With a learned potential, quasi-harmonic to first order, at constant pressure, on a structure that the potential relaxed and DFT didn't, we obtain for Y3Tc (Pnma) a molar heat capacity Cp at 300 K using a machine-learning force field of 97.6 J/(mol K). With PET-OMAD-S (machine-learned potential), we obtain for w-boron nitride (BN) (P63mc) a direction-averaged CLTE at 300 K of 1.749 ×10⁻⁶ K⁻¹, a Gruneisen gamma at 300 K of 0.796, a Cp at 300 K of 17.102 J/(mol K) and a S(298.15 K) of 7.280 J/(mol K). In experiments on it, the linear thermal expansion coefficient is 2.7 10⁻⁶/K (wurtzite (w-BN)) and the heat capacity is 16.51 J/(mol K) (w-BN (wurtzite), 300 K). In experiments on BN (phase not stated), the standard entropy is 15 J/(mol K) (298 K). With r2SCAN, harmonic, at constant volume, we obtain for perovskite RhTmO3 a r²SCAN-calculated harmonic lattice heat capacity Cv at 298 K of 95.5 J/(mol K). With PBEsol, quasi-harmonic to first order, at constant pressure, with the electrons' part, if any, we obtain for RhNaCs2F6 (Fm-3m) an isobaric heat capacity Cp at 300 K (PBEsol) of 233 J/(mol K). With PBEsol, quasi-harmonic to first order, at constant pressure, with the electrons' part, if any, we obtain for Al2PtHf6 (P-62m) an isobaric heat capacity Cp at 300 K (PBEsol) of 222.3 J/(mol K). Calculations on Al2InP2Sb (P3m1) with PBEsol yield a frequency of the lowest Γ-point optical mode (negative values denote imaginary frequencies) of 39.13 1/cm, a direction-averaged CLTE at 300 K of 1.815 ×10⁻⁶ K⁻¹, a Gruneisen gamma at 300 K of 0.222, a Cp at 300 K of 134.40 J/(mol K) and a S(298.15 K) of 179.64 J/(mol K). With PBEsol, harmonic, we obtain for Sm2ZnGe2 (P4/mbm) (element: Zn) a ratio of upper to lower edge frequency of the lowest phonon band gap (PBEsol, 1 if no gap) of 1.08, an E_ZPE from PBEsol phonons of 23.5 meV per atom, a vibrational contribution to the entropy at T = 298 K from DFT-PBEsol of 198.5 J/(mol K), a Zn-projected mean phonon frequency from PBEsol of 91 1/cm, a PBEsol ⟨F⟩ of Zn of 35 N/m and a 1D u_rms (Zn, 0 K, PBEsol) of 0.0565 Å. Calculations on L10 CuAu with PBEsol yield a frequency of the lowest Γ-point optical mode (negative values denote imaginary frequencies) of 158.6 1/cm, a direction-averaged CLTE at 300 K of 14.14 ×10⁻⁶ K⁻¹, a Gruneisen gamma at 300 K of 2.599, a Cp at 300 K of 50.14 J/(mol K) and a S(298.15 K) of 80.02 J/(mol K). In the lab, CuAu (phase not stated) shows a heat capacity of 11.9 cal/(mol K) (298.15 K). In the lab, Cu0.5Au0.5 (alloy, Fm-3m) shows a standard entropy of 41.36 J/(mol K) (298.15 K, calorimetry 20-298 K). In the lab, CuAu (ordered, face-centred tetragonal, P4/mmm) shows a linear thermal expansion coefficient of 13.3 10⁻⁶/K (293 K). Calculations on SnPbS2 (R-3m) with PET-OMAD-S (machine-learned potential) yield a frequency of the lowest Γ-point optical mode (negative values denote imaginary frequencies) of 42.58 1/cm, a direction-averaged CLTE at 300 K of 28.71 ×10⁻⁶ K⁻¹, a linear thermal expansivity normal to the c-axis at 300 K of 31.29 ×10⁻⁶ K⁻¹, an αc at 300 K of 23.57 ×10⁻⁶ K⁻¹, a Gruneisen gamma at 300 K of 2.870 and a Cp at 300 K of 104.08 J/(mol K). With r2SCAN, quasi-harmonic to first order, at constant pressure, we obtain for rocksalt zirconium monocarbide (ZrC) a CP (r²SCAN, T = 300 K) of 38.4 J/(mol K). Measurements on it find a heat capacity of 37.9 J/(mol K) (298 K). With a learned potential, quasi-harmonic to first order, at constant pressure, on a structure that the potential relaxed and DFT didn't, we obtain for InPd2Dy (Fm-3m) a molar heat capacity Cp at 300 K using a machine-learning force field of 101.2 J/(mol K). With PBEsol, we obtain for ullmannite-type PdSbS (P213) a frequency of the lowest Γ-point optical mode (negative values denote imaginary frequencies) of 75.05 1/cm, a direction-averaged CLTE at 300 K of 8.745 ×10⁻⁶ K⁻¹, a Gruneisen gamma at 300 K of 1.381, a Cp at 300 K of 71.79 J/(mol K) and a S(298.15 K) of 101.28 J/(mol K). Calculations on ordered Mg0.5Zn0.5S0.5Se0.5 (P3m1) with PET-OMAD-S (machine-learned potential) yield a frequency of the lowest Γ-point optical mode (negative values denote imaginary frequencies) of 55.60 1/cm, a direction-averaged CLTE at 300 K of 6.782 ×10⁻⁶ K⁻¹, a linear thermal expansivity normal to the c-axis at 300 K of 8.160 ×10⁻⁶ K⁻¹, an αc at 300 K of 4.026 ×10⁻⁶ K⁻¹, a Gruneisen gamma at 300 K of 0.693 and a Cp at 300 K of 45.86 J/(mol K). With PBEsol, quasi-harmonic to first order, at constant pressure, with the electrons' part, if any, we obtain for Co3GdB2 (P6/mmm) an isobaric heat capacity Cp at 300 K (PBEsol) of 127.8 J/(mol K). With PET-OMAD-S (machine-learned potential), we obtain for GaYScN3 (P3m1) a S(298.15 K) of 119.22 J/(mol K). With PET-OMAD-S (machine-learned potential), we obtain for AlB2-type HfB2 (P6/mmm) a frequency of the lowest Γ-point optical mode (negative values denote imaginary frequencies) of 417.0 1/cm, a direction-averaged CLTE at 300 K of 4.960 ×10⁻⁶ K⁻¹, a linear thermal expansivity normal to the c-axis at 300 K of 2.984 ×10⁻⁶ K⁻¹, an αc at 300 K of 8.912 ×10⁻⁶ K⁻¹, a Gruneisen gamma at 300 K of 1.171 and a Cp at 300 K of 50.58 J/(mol K). Experimentally, it has a linear thermal expansion coefficient of 5.3 10⁻⁶/K (hexagonal, ceramic, 293 to 1273 K), a linear thermal expansion coefficient of 6.39 10⁻⁶/K (polycrystal, in the basal plane, 298 to 1023 K, high-temperature X-ray diffraction), a linear thermal expansion coefficient of 6 10⁻⁶/K (along c, 300 K, high-temperature X-ray powder diffraction) and a heat capacity of 11.89 cal/(mol K) (293 K). With PBEsol, we obtain for zinc-blende BP (F-43m) a direction-averaged CLTE at 300 K of 2.867 ×10⁻⁶ K⁻¹, a Gruneisen gamma at 300 K of 0.692, a Cp at 300 K of 29.36 J/(mol K) and a S(298.15 K) of 19.936 J/(mol K). Measurements on it find a linear thermal expansion coefficient of 3.2 10⁻⁶/K (zinc blende, 300 K, single-crystal XRD plus neutron powder diffraction), a heat capacity of 31.34 J/(mol K) (300 K, handbook value) and a standard entropy of 26.8 J/(mol K) (zincblende, 298.15 K). With r2SCAN, harmonic, we obtain for KMgP (P4/nmm) a band-edge frequency ratio f_upper/f_lower of the first phononic bandgap calculated with r2SCAN (1 if no gap exists) of 1, a highest frequency in the r²SCAN phonon dispersion of 366 1/cm, a lowest Γ-point optical phonon wavenumber from r2SCAN (negative values denote imaginary modes) of 108 1/cm, a r²SCAN-calculated harmonic lattice heat capacity Cv at 298 K of 68.7 J/(mol K), a K phonon band center from r2SCAN of 112 1/cm and an RMS displacement of K along one axis at 298 K (r2SCAN) of 0.137 Å. Calculations on Cu2HfSi2 (I4/mmm) with r2SCAN, harmonic yield a band-edge frequency ratio f_upper/f_lower of the first phononic bandgap calculated with r2SCAN (1 if no gap exists) of 1.47, a r2SCAN ZPE of 42.3 meV per atom and an entropy of lattice vibrations at 298 K at the r2SCAN level of 142.0 J/(mol K). With PET-OMAD-S (machine-learned potential), we obtain for L12 Cu3Pd (Pm-3m) a direction-averaged CLTE at 300 K of 13.92 ×10⁻⁶ K⁻¹, a Gruneisen gamma at 300 K of 2.143, a Cp at 300 K of 97.04 J/(mol K) and a S(298.15 K) of 133.48 J/(mol K). Calculations on RuAl (P213) with PBEsol yield a frequency of the lowest Γ-point optical mode (negative values denote imaginary frequencies) of 117.7 1/cm, a direction-averaged CLTE at 300 K of 7.680 ×10⁻⁶ K⁻¹, a Gruneisen gamma at 300 K of 1.722, a Cp at 300 K of 45.84 J/(mol K) and a S(298.15 K) of 51.92 J/(mol K). Calculations on quadruple perovskite Mn4Cu3CaO12 with r2SCAN+U, harmonic yield a high-to-low edge ratio of the lowest vibrational band gap in r2SCAN with a Hubbard U correction (1 if no gap exists) of 1.02, a phonon zero-point energy EZP from r2SCAN with a Hubbard U correction of 71.4 meV per atom and a vibrational contribution to the entropy at T = 298 K from r2SCAN with a Hubbard U correction of 322 J/(mol K). Calculations on AgAl3 (Pm-3m) with PBEsol yield a direction-averaged CLTE at 300 K of 22.33 ×10⁻⁶ K⁻¹, a Gruneisen gamma at 300 K of 2.566, a Cp at 300 K of 99.28 J/(mol K) and a S(298.15 K) of 139.32 J/(mol K). Calculations on ScCaGeH (P-6m2) with PET-OMAD-S (machine-learned potential) yield a frequency of the lowest Γ-point optical mode (negative values denote imaginary frequencies) of 94.10 1/cm, a direction-averaged CLTE at 300 K of 2.504 ×10⁻⁶ K⁻¹, a Gruneisen gamma at 300 K of 0.227, a Cp at 300 K of 80.92 J/(mol K) and a S(298.15 K) of 106.92 J/(mol K).